Compound & Symmetry & System & Theory & V/N [Å³ per atom] & expt. \\
\hline
Y₆AsSb₅ & C2/m & - & PBEsol & 27.7 & - \\
NiIr₂O₅ & Pnma & - & r2SCAN+U & 10.6 & - \\
cubic perovskite SrSiO₃ & - & (001)-plane biaxial strain: -1% & PBEsol & 9.7 & unstrained SrSiO3 (C2/c): volume = 14.87 Å³/atom (293 K, diffraction) \\
NbFeCoIn & F-43m & - & r2SCAN & 14.8 & - \\
YbCd(OH)₂Br₂ & P3m1 & - & r2SCAN+rVV10 & 16.6 & - \\
Sr₂Pt₇AlAs₃ & I-4m2 & - & r2SCAN & 18.6 & - \\
InGa₃Al₃As₇ & R3m & - & r2SCAN+D4 & 23.3 & - \\
Rb₄AmO₄ & C2/m & - & r2SCAN & 21.7 & - \\
ScHfCo2 & P4/mmm & - & r2SCAN & 15.6 & - \\
Ta₄Zr₂C₃ & P3m1 & - & r2SCAN+SOC & 14.8 & - \\
ZnAlVO₄ & Imma & - & r2SCAN+U & 10.1 & - \\
MgCdGe & F-43m & +1.5% uniaxial strain along [111] & r2SCAN & 22.2 & - \\
LaPtSb & P3m1 & - & HSE06 & 25.4 & - \\
LaAg5In2 & Pnma & - & r2SCAN & 21.9 & - \\
CaGe₂O₅ & P-1 & (100)-plane biaxial strain: -2% & HISS & 10.9 & unstrained CaGe2O5 (P-1): volume = 11.35 Å³/atom (diffraction) \\
Rb3SbAt & C2/m & - & r2SCAN+rVV10 & 48.1 & - \\
Y₃Pd₂Al & P4/mmm & - & r2SCAN & 22.2 & - \\
Au2MnZrSe4 & Fmm2 & - & HISS & 26.6 & - \\
HgSnSe2 & P3m1 & - & r2SCAN+rVV10 & 28.4 & - \\
Sr(OH)₂ & Pnma & - & HSE06 & 11.9 & - \\
PdPt₃Zn₄ & I4/mmm & - & r2SCAN & 14.1 & - \\
CsAuTe₃ & C2/c & - & r2SCAN+rVV10 & 37.5 & - \\
Y4CuZn & P4/mmm & - & HSE06 & 26.4 & - \\
CuAl₈ & I4/mmm & (001)-plane biaxial strain: +2% & r2SCAN & 15.8 & - \\